{"formula": "Ca₂SrBaP₂O", "sg": "I4mm, #107", "xc": "PBEsol", "remark": "without LO-TO splitting", "highest phonon wavenumber at q = 0 (without LO–TO splitting) [1/cm]": 384}
{"formula": "Tm2Mn2O7", "sg": "Fd-3m", "xc": "r²SCAN+U", "remark": "without LO-TO splitting", "highest phonon wavenumber at q = 0 (without LO–TO splitting) [1/cm]": 727, "lab value": "highest zone-centre phonon 597 cm⁻¹ (powder, Raman)"}
{"formula": "SrB₄O₇ (strontium tetraborate)", "sg": "Pmn2₁, #31", "xc": "r2SCAN", "remark": "without LO-TO splitting", "highest phonon wavenumber at q = 0 (without LO–TO splitting) [1/cm]": 1346}
{"formula": "TiRh4Pt", "sg": "F-43m", "xc": "r2SCAN", "remark": "without LO-TO splitting", "highest phonon wavenumber at q = 0 (without LO–TO splitting) [1/cm]": 364}
{"formula": "Be3N2", "sg": "P63/mmc", "xc": "LDA", "remark": "without LO-TO splitting", "highest phonon wavenumber at q = 0 (without LO–TO splitting) [1/cm]": 1131}
{"formula": "TlPdLa", "sg": "P6̄2m, #189", "xc": "r2SCAN", "remark": "without LO-TO splitting", "highest phonon wavenumber at q = 0 (without LO–TO splitting) [1/cm]": 130}
{"formula": "ordered Cs₀.₅Rb₀.₅TlHgS₂", "sg": "P2, #3", "case": "+1% biaxial strain in the (001) plane, other dimensions held", "xc": "PBEsol", "remark": "without LO-TO splitting", "highest phonon wavenumber at q = 0 (without LO–TO splitting) [1/cm]": 352}
{"formula": "MnAgO₂", "sg": "C2/m, #12", "case": "-2% biaxial strain in the (100) plane", "xc": "PET-OMat-S (machine-learned potential)", "remark": "not the ground state; without LO-TO splitting", "highest phonon wavenumber at q = 0 (without LO–TO splitting) [1/cm]": 607}